DFT results

DFT (r2SCAN) predicts that MgCo4B4 (P42/nmc) has an energy above hull of 48 meV/atom, a cohesive energy of 5.26 eV/atom, a states at Fermi level of 0.35 per eV per atom, an unenhanced Sommerfeld coefficient of 7.47 mJ/(mol K²) and a density of 6.23 g/cm³. DFT (r2SCAN) gives Li2CuZnF8 (Cmmm) an energy above hull of 29 meV/atom, a cohesive energy of 3.56 eV/atom, a states at Fermi level of 0.22 per eV per atom, an unenhanced Sommerfeld coefficient of 6.2 mJ/(mol K²) and a density of 3.94 g/cm³. r2SCAN+rVV10 predicts that orthorhombic Cl3CuRb2 (Pnma) has an isochoric heat capacity (50 K) of 71.4 J/(mol K), an isochoric heat capacity (100 K) of 116.4 J/(mol K), an isochoric heat capacity (200 K) of 139.8 J/(mol K), an isochoric heat capacity (298 K) of 145.2 J/(mol K), an isochoric heat capacity (600 K) of 148.2 J/(mol K) and an isochoric heat capacity (1000 K) of 149.4 J/(mol K). DFT (r2SCAN) gives CoAu5 (P4/mmm) an energy above hull of 65 meV/atom, a cohesive energy of 3.57 eV/atom, a states at Fermi level of 0.36 per eV per atom, an unenhanced Sommerfeld coefficient of 5.04 mJ/(mol K²), a density of 17.38 g/cm³ and a formation energy with spin-orbit coupling of 0.059 eV/atom. PBEsol+DMFT gives orthorhombic Au2Pd (Cmmm) an electronic heat capacity coefficient γ of 2.007 mJ/(mol K²). r2SCAN, harmonic gives hexagonal Hf5Zr4 (P63/mcm) a ratio of the lowest phonon gap's upper edge to its lower (1 if there is no gap) by r2SCAN of 1, a zero-point energy by r2SCAN of 22.5 meV per atom and a vibrational entropy at 298 K by r2SCAN of 363.6 J/(mol K). PBEsol+DMFT predicts that FeS (P-6m2) (remark: not the ground state) has an electronic heat capacity coefficient γ of 45.68 mJ/(mol K²). Experiment gives FeS (P4/nmm) a Sommerfeld coefficient of 5.1 mJ/(mol K²) (at a low temperature, from the heat capacity, on a single crystal). PBEsol+DMFT predicts that a (11-20)-oriented rhombohedral CMgTi2 surface (R3m) (film thickness 4.6 Å) has an electronic heat capacity coefficient γ of 11.844 mJ/(mol K²). DFT (r2SCAN) predicts that L21 Ag2InSm has an isochoric heat capacity (50 K) of 58.0 J/(mol K), an isochoric heat capacity (100 K) of 85.2 J/(mol K), an isochoric heat capacity (200 K) of 96.0 J/(mol K), an isochoric heat capacity (298 K) of 98.0 J/(mol K), an isochoric heat capacity (600 K) of 99.2 J/(mol K) and an isochoric heat capacity (1000 K) of 99.6 J/(mol K). DFT (r2SCAN) predicts that monoclinic Co5Ni (C2/m) has an energy above hull of 24 meV/atom, a cohesive energy of 4.70 eV/atom, a states at Fermi level of 0.86 per eV per atom, an unenhanced Sommerfeld coefficient of 12.18 mJ/(mol K²) and a density of 9.10 g/cm³. PBEsol+DMFT gives tetragonal C3HfNbTi (I4mm) an electronic heat capacity coefficient γ of 3.804 mJ/(mol K²). PBEsol+DMFT at 600 K with a fixed double counting predicts that hexagonal CoGeZr (P-62m) (double counting: fixed, bands: pbesol, kelvin: 600) has a magnetic ions' share of the states at the poorer edge of the gap by DMFT, taken as 0 if there is no gap or a wide band sets it of 0.00 % and an electronic heat capacity coefficient by DMFT of 11.7 mJ/(mol K²). r2SCAN+rVV10 predicts that FrReBr6 (C2/c) has an energy above hull of 13 meV/atom, a states at Fermi level of 0.55 per eV per atom, an unenhanced Sommerfeld coefficient of 10.32 mJ/(mol K²), a density of 5.80 g/cm³ and a formation energy with spin-orbit coupling of -0.819 eV/atom. r2SCAN+U gives orthorhombic O3TmV an isochoric heat capacity (50 K) of 14.0 J/(mol K), an isochoric heat capacity (100 K) of 37.0 J/(mol K), an isochoric heat capacity (200 K) of 75.5 J/(mol K), an isochoric heat capacity (298 K) of 96.5 J/(mol K), an isochoric heat capacity (600 K) of 116.0 J/(mol K) and an isochoric heat capacity (1000 K) of 121.5 J/(mol K). DFT (r2SCAN) predicts that tetragonal AgAl2Cr (P4/mmm) has an energy above hull of 84 meV/atom, a cohesive energy of 3.47 eV/atom, a states at Fermi level of 0.24 per eV per atom, an unenhanced Sommerfeld coefficient of 2.24 mJ/(mol K²) and a density of 5.89 g/cm³. DFT (r2SCAN) gives Zn2SnGeAs4 (I-4) a vibrational entropy (50 K) of 34.4 J/(mol K), a vibrational entropy (100 K) of 97.6 J/(mol K), a vibrational entropy (200 K) of 204.0 J/(mol K), a vibrational entropy (298 K) of 276.8 J/(mol K), a vibrational entropy (600 K) of 411.2 J/(mol K) and a vibrational entropy (1000 K) of 512.0 J/(mol K).